Simulation summary

DFT-r2SCAN run on potassium tetrasilicate (#176) finished: volume = 12.0 Å³ per atom; vs experimental value: volume 12.00 Å³/atom (diffraction)
rev-vdW-DF2 run on Ga₃B₃N₅As (#156) finished: volume = 10.1 Å³ per atom
DFT-PBEsol run on zirconium oxide (#137), at a pressure of 5 GPa finished: lowest zone-center optical phonon frequency (negative if imaginary) = 142.7 cm-1, mean phonon thermal conductivity κph at a temperature of 300 K = 7.863 W/m-K, κph(300 K) perpendicular to the c axis = 8.769 W/m-K, phonon thermal conductivity along the c-axis at 300 K = 6.050 W/m-K, κl,avg (300 K, no isotope scattering) = 7.904 W/m-K; vs experimental value: ZrO2 (P42/nmc) at ambient pressure: thermal conductivity 2.3 W/(m K) (TZP ceramic); ZrO2 (tetragonal (Y-TZP), P42/nmc) at ambient pressure: thermal conductivity 3 W/(m K) (ceramic, yttria-stabilised); ZrO2 (tetragonal, P42/nmc) at ambient pressure: thermal conductivity 2.5 W/(m K) (ceramic, 293 K, Y2O3-stabilised (Y-TZP))
r2SCAN+rVV10 run on Cs2Po (Pnma) finished: theoretical Eg = 1.81 eV
DFT-HSE06 run on SnPtTi (#216), fixed TiPtGe cell finished: theoretical lowest direct band-gap energy E_dir = 2.593 eV
DFT-PBE run on MnBa₃O₅ (#140) finished: ρ = 5.73 g/cm³, ΔE vs. competing phases = 8 meV atom⁻¹, atomization energy per atom = 5.19 eV/atom
DFT-r2SCAN run on ScZrN2 (P4/mmm) finished: ρ = 5.83 g/cm³, ΔE vs. competing phases = -7 meV atom⁻¹, atomization energy per atom = 6.93 eV/atom, Fermi-level density of states = 0.21 per eV per atom
GW (G0W0 from PBE) run on LiZnN (F-43m) finished: theoretical lowest direct band-gap energy E_dir = 1.349 eV; vs experimental value: band gap 1.91 eV (at an unstated temperature)
DFT-PBEsol run on GeTe (P63/mmc), (10-10) surface, 11.0 Å film finished: nearest-neighbor distance averaged over all atoms = 2.866 Å, slab thickness d between the centres of the outermost atoms = 9.357 Å, closest atom–atom distance = 2.817 Å
DFT-r2SCAN run on HfRbF₅ (#19) finished: static k value = 7.3
DFT-PBEsol run on PbSnTe₂ (#123) (remark: doubtful) finished: average linear thermal expansion coefficient at 300 K = 21.47 ppm/K, Grüneisen coefficient at a temperature of 300 K = 2.412
r2SCAN+rVV10 run on YRbI₃ (#182) finished: magnetic moment = 0.00 μ_B/atom
DFT-r2SCAN run on BiHoPb₂O₆ (#146) finished: enthalpy of formation = -1.81 eV/atom
r2SCAN+rVV10 run on lead diiodide (#62) finished: electron band mass = 0.47 m_e
DFT-r2SCAN run on SnInNi₃S₂ (#166) finished: ρ = 6.93 g/cm³, ΔE vs. competing phases = 25 meV atom⁻¹, atomization energy per atom = 4.07 eV/atom, Fermi-level density of states = 0.61 per eV per atom
DFT-r2SCAN run on Sc2SeS2 (Immm) finished: volume = 22.8 Å³ per atom